Calculated properties

Within PET-OMat-S (machine-learned potential), Mg2Cd3HgS6 (magnesium cadmium mercury sulfide) (#156) is found to have an elastic constant C44 of 15.32 GPa, a Poisson's ratio (Hill average) of 0.351, a longitudinal speed of sound in a polycrystal of 4.235 km/s, a transverse speed of sound in a polycrystal of 2.029 km/s and an elastic Debye temperature of 231.5 K.
Within MACE-MPA-0 (machine-learned potential), Pb3Nb2HfO9 (lead niobium hafnium oxide) (#164) is found to have an elastic constant C44 of 64.68 GPa, a Poisson's ratio (Hill average) of 0.352, a longitudinal speed of sound in a polycrystal of 5.038 km/s, a transverse speed of sound in a polycrystal of 2.404 km/s and an elastic Debye temperature of 333.2 K.
η-N2Ti3 was studied in SevenNet-0 (machine-learned potential), where its elastic constant C44 equals 36.58 GPa and its Poisson's ratio (Hill average) equals 0.317.
Mn2IrNi3Ga2 intermetallic (#115) was studied in PET-OMat-S (machine-learned potential), where its elastic constant C44 equals 109.7 GPa, its Poisson's ratio (Hill average) equals 0.320, its longitudinal speed of sound in a polycrystal equals 4.964 km/s, its transverse speed of sound in a polycrystal equals 2.555 km/s and its elastic Debye temperature equals 365.8 K.
Ca2RuCuO6 (R3) was studied in MACE-MPA-0 (machine-learned potential), where its elastic constant C44 equals 19.24 GPa, its Poisson's ratio (Hill average) equals 0.390, its longitudinal speed of sound in a polycrystal equals 5.328 km/s, its transverse speed of sound in a polycrystal equals 2.260 km/s and its elastic Debye temperature equals 333.3 K.
Within HSE, antiperovskite Co3NPd is found to have an elastic constant C44 of 48.79 GPa, a largest spin moment on one atom of 2.032 μB, a Poisson's ratio (Hill average) of 0.374, a longitudinal speed of sound in a polycrystal of 5.546 km/s, a transverse speed of sound in a polycrystal of 2.485 km/s and an elastic Debye temperature of 373.5 K. Measurements on Co3NPd (Pm-3m) find an ordered moment of 1.2 μB (film, for Co, magnetometry).
Within PET-OMAD-S (machine-learned potential), CsIrS2 (cesium iridium sulfide) (#160) is found to have an elastic constant C44 of 31.85 GPa, a Poisson's ratio (Hill average) of 0.267, a longitudinal speed of sound in a polycrystal of 4.179 km/s, a transverse speed of sound in a polycrystal of 2.356 km/s and an elastic Debye temperature of 279.5 K.
Within PET-OMat-S (machine-learned potential), SeTeTlY (#187) is found to have an elastic constant C44 of 18.31 GPa, a Poisson's ratio (Hill average) of 0.263, a longitudinal speed of sound in a polycrystal of 3.039 km/s, a transverse speed of sound in a polycrystal of 1.723 km/s and an elastic Debye temperature of 179.1 K.
Ir4Ni intermetallic (#166) was studied in PET-OMat-S (machine-learned potential), where its elastic constant C44 equals 157.6 GPa, its Poisson's ratio (Hill average) equals 0.252, its longitudinal speed of sound in a polycrystal equals 5.231 km/s, its transverse speed of sound in a polycrystal equals 3.011 km/s and its elastic Debye temperature equals 414.1 K.
Within GGA-PBEsol, lutetium pyrosilicate (Lu2Si2O7) (#227) is found to have an elastic constant C44 of 138.6 GPa, a Poisson's ratio (Hill average) of 0.250, a longitudinal speed of sound in a polycrystal of 7.415 km/s, a transverse speed of sound in a polycrystal of 4.280 km/s and an elastic Debye temperature of 661.9 K.
Within SevenNet-0 (machine-learned potential), BaYB2O6 (R-3) is found to have an elastic constant C44 of 20.19 GPa, a Poisson's ratio (Hill average) of 0.344, a longitudinal speed of sound in a polycrystal of 4.948 km/s, a transverse speed of sound in a polycrystal of 2.416 km/s and an elastic Debye temperature of 328.8 K.
HfRuBr6 (hafnium ruthenium bromide) (#162) was studied in vdW-DF, where its elastic constant C44 equals 4.27 GPa, its highest zone-centre vibration of the computed cell equals 227.0 cm⁻¹ and its Poisson's ratio (Hill average) equals 0.259.
Within PET-MAD-S 1.6 (machine-learned potential), AgIn2S2Sb (#119) is found to have an elastic constant C44 of 13.59 GPa, a Poisson's ratio (Hill average) of 0.375, a longitudinal speed of sound in a polycrystal of 3.561 km/s, a transverse speed of sound in a polycrystal of 1.593 km/s and an elastic Debye temperature of 176.6 K.
Sn2GeSSe5 (P3m1) was studied in rVV10, where its elastic constant C44 equals 7.51 GPa and its Poisson's ratio (Hill average) equals 0.328.
Within MACE-MPA-0+D3(BJ) (machine-learned potential), GaYN2 (gallium yttrium nitride) (#164) is found to have an elastic constant C44 of 77.46 GPa and a Poisson's ratio (Hill average) of 0.299.
ordered HgS0.25Se0.5Te0.25 (#115) was studied in GAM, where its elastic constant C44 equals 17.55 GPa, its Poisson's ratio (Hill average) equals 0.334, its longitudinal speed of sound in a polycrystal equals 2.668 km/s, its transverse speed of sound in a polycrystal equals 1.332 km/s and its elastic Debye temperature equals 138.4 K.
Within MACE-MPA-0 (machine-learned potential), Al3LuSc2O9 (P3m1) is found to have an elastic constant C44 of 17.17 GPa, a Poisson's ratio (Hill average) of 0.314, a longitudinal speed of sound in a polycrystal of 4.983 km/s, a transverse speed of sound in a polycrystal of 2.594 km/s and an elastic Debye temperature of 375.2 K.
Hf3Mn2Ir (P4/mmm) was studied in MACE-MPA-0 (machine-learned potential), where its elastic constant C44 equals 75.07 GPa and its Poisson's ratio (Hill average) equals 0.282.
Y2AuMg (Fm-3m) was studied in GGA-PBEsol, where its elastic constant C44 equals 34.24 GPa, its Poisson's ratio (Hill average) equals 0.330, its longitudinal speed of sound in a polycrystal equals 3.838 km/s, its transverse speed of sound in a polycrystal equals 1.933 km/s and its elastic Debye temperature equals 224.3 K.
CdGeMn2O6 (#146) was studied in PET-OMat-S (machine-learned potential), where its elastic constant C44 equals 41.75 GPa, its Poisson's ratio (Hill average) equals 0.325, its longitudinal speed of sound in a polycrystal equals 6.183 km/s, its transverse speed of sound in a polycrystal equals 3.145 km/s and its elastic Debye temperature equals 467.5 K.
Within PET-OMat-S+D3(BJ) (machine-learned potential), ordered AgGa0.5Al0.5S2 (#82) is found to have an elastic constant C44 of 20.19 GPa, a Poisson's ratio (Hill average) of 0.388, a longitudinal speed of sound in a polycrystal of 4.597 km/s, a transverse speed of sound in a polycrystal of 1.967 km/s and an elastic Debye temperature of 239.9 K.
Within r²SCAN, CeZnGe (cerium zinc germanide) (#194) (remark: doubtful) is found to have an elastic constant C44 of 58.64 GPa, a Poisson's ratio (Hill average) of 0.188, a longitudinal speed of sound in a polycrystal of 4.641 km/s, a transverse speed of sound in a polycrystal of 2.878 km/s and an elastic Debye temperature of 335.8 K.
Cu5Zn2Al intermetallic (#139) was studied in MACE-MPA-0 (machine-learned potential), where its elastic constant C44 equals 78.91 GPa, its Poisson's ratio (Hill average) equals 0.348, its longitudinal speed of sound in a polycrystal equals 4.692 km/s, its transverse speed of sound in a polycrystal equals 2.264 km/s and its elastic Debye temperature equals 324.4 K.
Within SevenNet-l3i5 (machine-learned potential), AsGa3N3Sc (#156) is found to have an elastic constant C44 of 26.41 GPa, a Poisson's ratio (Hill average) of 0.366, a longitudinal speed of sound in a polycrystal of 5.214 km/s, a transverse speed of sound in a polycrystal of 2.400 km/s and an elastic Debye temperature of 328.3 K.